orthorhombic MnSrO2I (space group Cmcm) | r2SCAN+U | electron density of states mass 9.4 m_e | effective density of conduction states at 300 K 7.2e+20 per cm³ | distance to the next conduction band of its spin 0.00 eV | hole mass 0.98 m_e | hole density of states mass 6.3 m_e | effective density of valence states at 300 K 4e+20 per cm³
Ba2AuO3 (space group C2/m) | r2SCAN+rVV10 | volume 18.4 Å³ per atom
C10H8Br2Cl2N2Pt (space group P-1) | r²SCAN (remark: doubtful) | hole mass (harmonic mean over directions) 3.754 m_e
monoclinic V3LiO8 (space group P21/m) | PBE+D3 | volume 11.2 Å³ per atom; vs experimental value: volume = 11.48 Å³/atom (diffraction)